Calculated properties

We ran GW (G₀W₀@PBE) on half-Heusler NiSbSc and found that its calculated band gap is 0.66 eV. Experimentally, it has a band gap of 0.38 eV (Arrhenius fit of resistivity).